Simulation summary

Q: What does GW (G₀W₀@PBE) give for zinc-blende ZnS (F-43m)?
A: The computed direct band gap is 3.417 eV.
In experiments on it, the band gap is 3.68 eV (cubic, 298 K).

Task: estimate the PBE result for 6H-SiC (P63mc).
Answer: computed direct band gap 3.193 eV
Measurements on SiC (3C, F-43m) find a smallest direct gap of 6.0 eV (298 K).

Q: What does HSE06@PBE give for the (110) surface of NaLiSiH6 (F-43m) (10.0 Å film)?
A: The computed direct band gap is 2.876 eV.

Task: estimate the PBEsol result for α-lithia.
Answer: computed direct band gap 5.353 eV

Q: What does vdW-DF-cx give for rhombohedral ordered Sc0.6In0.4N (R-3m, No. 166) (-1.2% [0001] uniaxial strain)?
A: The computed direct band gap is 1.917 eV.

Q: What does HSE03 give for tetragonal rutile stannic oxide?
A: The computed direct band gap is 2.493 eV.
Experimentally, it has a band gap of 3.5 eV (rutile).

Q: What does LDA give for tetragonal ordered Ga0.5In0.5N (I-42d, No. 122) (using the ScInN2 cell parameters)?
A: The computed direct band gap is 0.148 eV.
As measured, Ga0.5In0.5N (alloy, wurtzite, P63mc) has a band gap of 1.75 eV (film, 295 K, optical absorption).

Q: What does optB86b-vdW give for a 2D sheet of O4PbSn3 (uniaxially strained in-plane by +0.8%, normal to a shortest lattice vector)?
A: The computed direct band gap is 2.706 eV.